ordered Ti2Al0.5Ga0.5C (space group P-6m2, no. 187) | DFT-PBEsol | formation energy per atom -0.8 eV atom⁻¹
VNi5 (space group C2/m, no. 12) | DFT-PBEsol | formation energy per atom -0.2 eV atom⁻¹
TiIr2O6 (space group Cmmm) | DFT (r2SCAN) | formation energy per atom -1.7 eV atom⁻¹
HfSHCl (space group R3m, no. 160) | r2SCAN+D3(BJ) | formation energy per atom -1.6 eV atom⁻¹
m-zirconium dioxide | DFT (r2SCAN) | formation energy per atom -3.7 eV atom⁻¹ [experiment: formation enthalpy -1101 kJ/mol (at 298.15 K)]
TlAgTe (space group P-6m2, no. 187) | DFT (r2SCAN) | formation energy per atom -0.2 eV atom⁻¹ [experiment: TlAgTe (Pnma): formation enthalpy -64 kJ/mol (at 298 K, by electromotive force measurements)]
CaY6S8 (space group Fm-3m, no. 225) | DFT (r2SCAN) | formation energy per atom -2.4 eV atom⁻¹
MgPt2Ga (space group P4/mmm) | TM | formation energy per atom -0.8 eV atom⁻¹
Zr6WRh5 (space group Immm, no. 71) | DFT (r2SCAN) | formation energy per atom -0.7 eV atom⁻¹
CsCoF3 (space group C2/m, no. 12) | r2SCAN+U | formation energy per atom -2.7 eV atom⁻¹
ordered Hf0.5Zr0.5MoN2 (space group P3m1, no. 156) | HSE06+D3(BJ) (remark: doubtful: it includes the strain energy of another functional's geometry) | formation energy per atom -0.8 eV atom⁻¹
RbLaF4 (space group P4/mmm, no. 123) | MS2 (remark: doubtful: it includes the strain energy of another functional's geometry) | formation energy per atom -3.6 eV atom⁻¹